ordered W0.5Mo0.5 [Fd-3m] by r2SCAN → mean atomic volume Vat (T = 300 K) 15.85 Å^3/atom, density at 300 K 14.65 g/cm³, bulk modulus without zero-point or thermal effects 296 GPa, K(T = 0 K) 294 GPa, K(T = 300 K) 291 GPa, Cp at 300 K 23.8 J/(mol K)
YIr3B2 [P6/mmm] by r2SCAN → mean atomic volume Vat (T = 300 K) 13.50 Å^3/atom, density at 300 K 14.08 g/cm³, bulk modulus without zero-point or thermal effects 261 GPa, K(T = 0 K) 257 GPa, K(T = 300 K) 252 GPa, Cp at 300 K 133.8 J/(mol K) [experimental value: YIr3B2 (C2/m): volume 13.18 Å³/atom (diffraction)]
eta-Sn4Au [Ccce] by r2SCAN → mean atomic volume Vat (T = 300 K) 25.96 Å^3/atom, density at 300 K 8.60 g/cm³, bulk modulus without zero-point or thermal effects 61 GPa, K(T = 0 K) 60 GPa, K(T = 300 K) 55 GPa, Cp at 300 K 129.0 J/(mol K) [experimental value: Sn4Au (η, PtSn4 type, Aea2): density 9.2 g/cm³; Sn4Au (Aea2): volume 24.84 Å³/atom (diffraction)]
wurtzite GaN [P63mc] by r2SCAN → mean atomic volume Vat (T = 300 K) 11.47 Å^3/atom, density at 300 K 6.06 g/cm³, bulk modulus without zero-point or thermal effects 197 GPa, K(T = 0 K) 192 GPa, K(T = 300 K) 191 GPa, Cp at 300 K 35.2 J/(mol K) [experimental value: volume 11.52 Å³/atom (diffraction), density 6.07 g/cm³ (hexagonal), bulk modulus 202.4 GPa (experimental value quoted from Tsuchiya et al.), heat capacity 35.16 J/(mol K) (300 K, handbook value)]
lead tin telluride PbSnTe2 [R3m] by r2SCAN+rVV10 → mean atomic volume Vat (T = 300 K) 34.53 Å^3/atom, density at 300 K 6.99 g/cm³, bulk modulus without zero-point or thermal effects 28 GPa, K(T = 0 K) 28 GPa, K(T = 300 K) 27 GPa, Cp at 300 K 99.2 J/(mol K)
intermetallic ScNiGa2 [Cmcm] by r2SCAN → mean atomic volume Vat (T = 300 K) 15.49 Å^3/atom, density at 300 K 6.52 g/cm³, bulk modulus without zero-point or thermal effects 118 GPa, K(T = 0 K) 116 GPa, K(T = 300 K) 112 GPa, Cp at 300 K 96.4 J/(mol K) [experimental value: volume 15.59 Å³/atom (diffraction)]
orthorhombic beryllium silicon nitride (BeSiN2) by r2SCAN → mean atomic volume Vat (T = 300 K) 8.43 Å^3/atom, density at 300 K 3.21 g/cm³, bulk modulus without zero-point or thermal effects 236 GPa, K(T = 0 K) 228 GPa, K(T = 300 K) 227 GPa, Cp at 300 K 51.2 J/(mol K) [experimental value: volume 8.36 Å³/atom (diffraction), density 3.24 g/cm³ (298 K, X-ray)]
chalcopyrite zinc silicon arsenide (ZnSiAs2) by r2SCAN → mean atomic volume Vat (T = 300 K) 21.63 Å^3/atom, density at 300 K 4.67 g/cm³, bulk modulus without zero-point or thermal effects 77 GPa, K(T = 0 K) 76 GPa, K(T = 300 K) 75 GPa, Cp at 300 K 90.4 J/(mol K) [experimental value: density 4.69 g/cm³ (chalcopyrite, pycnometric)]
perovskite NbCaO3 by r2SCAN → mean atomic volume Vat (T = 300 K) 12.36 Å^3/atom, density at 300 K 4.86 g/cm³, bulk modulus without zero-point or thermal effects 179 GPa, K(T = 0 K) 175 GPa, K(T = 300 K) 172 GPa, Cp at 300 K 103.5 J/(mol K)
CaSnO3 [Pnma] by r2SCAN → mean atomic volume Vat (T = 300 K) 12.51 Å^3/atom, density at 300 K 5.49 g/cm³, bulk modulus without zero-point or thermal effects 166 GPa, K(T = 0 K) 162 GPa, K(T = 300 K) 159 GPa, Cp at 300 K 100.0 J/(mol K) [experimental value: volume 12.42 Å³/atom (diffraction), density 5.572 g/cm³ (perovskite type, X-ray cell volume), bulk modulus 163 GPa]
wurtzite-stannite MgCu2SiS4 by r2SCAN → mean atomic volume Vat (T = 300 K) 18.85 Å^3/atom, density at 300 K 3.39 g/cm³, bulk modulus without zero-point or thermal effects 80 GPa, K(T = 0 K) 78 GPa, K(T = 300 K) 76 GPa, Cp at 300 K 176.0 J/(mol K) [experimental value: volume 18.83 Å³/atom (293 K, diffraction), density 3.392 g/cm³ (orthorhombic, from X-ray cell)]
lanthanum nickel indium sulfide La3NiInS7 [P6_3] by r2SCAN → mean atomic volume Vat (T = 300 K) 23.81 Å^3/atom, density at 300 K 4.74 g/cm³, bulk modulus without zero-point or thermal effects 56 GPa, K(T = 0 K) 55 GPa, K(T = 300 K) 54 GPa, Cp at 300 K 281 J/(mol K) [experimental value: volume 23.34 Å³/atom (173 K, diffraction)]